Calculations on MgBe2P2 (space group P-3m1) with r2SCAN+rVV10 yield a formation energy from the elements of -0.58 eV/atom.
Measurements on SrS (Fm-3m) find a volume of 27.27 Å³/atom (diffraction). With PET-OMat-S (machine-learned potential), we obtain for rock-salt SrS (space group Fm-3m, no. 225) an average volume per atom of 27.9 Å3/atom.
With PBE0, we obtain for Cs2SrV4O12 (space group P4/mmm) a calculated Eg (direct) of 4.877 eV.
Calculations on GaAl2NP2 (space group P3m1, no. 156) with PET-MAD-S 1.6 (machine-learned potential) (remark: without LO-TO splitting) yield a top zone-centre optical mode of 599 1/cm.
With r2SCAN, we obtain for TaMoW2 (space group P4/mmm, no. 123) a lowest optical-branch frequency at the BZ center (negative for an imaginary mode) of 150.1 1/cm.
Calculations on SbF3 (space group R3m, no. 160) with r2SCAN+D3 yield a magnetic moment per atom of 0.00 μ_B/atom.
With r2SCAN, we obtain for ThBeAl (space group P-6m2, no. 187) a formation energy from the elements of -0.23 eV/atom.
With r2SCAN, of the electrons alone, at long wavelengths, we obtain for BaTaVO6 (space group Pc, no. 7) an index of refraction (n) of 2.212 and a n_max − n_min of 0.094.
Experimentally, FeAs2 (Pnnm) has a density of 7.38 g/cm³. With r2SCAN, we obtain for FeAs2 (space group I4/mcm, no. 140) a density ρ of 7.16 g/cm³, an energy relative to competing phases of 288 meV per atom, a cohesive energy of the solid of 3.31 eV/atom and a DOS at EF of 0.43 per eV per atom.
Calculations on LaYAg2 (space group P4/mmm) with r2SCAN yield a formation energy from the elements of -0.29 eV/atom.
With G₀W₀@HSE06, we obtain for CoF2 (space group P42/mnm, no. 136) (start: HSE06) a G0W0 quasiparticle band gap with an HSE06 starting point of 6.99 eV, a minimum spin-conserving direct band gap (HSE06+G0W0) of 7.10 eV, an energy separation between spin-up and spin-down conduction band minima from one-shot GW on HSE06 of 0.00 eV and an exchange splitting of the valence band maximum from G0W0 on top of HSE06 of 0.00 eV.
Calculations on MnO2 (space group I4/m, no. 87) with spin-polarised G₀W₀@HSE06 yield a height of the lowest empty d state above the conduction band bottom from one-shot GW on top of HSE06 of 0.00 eV.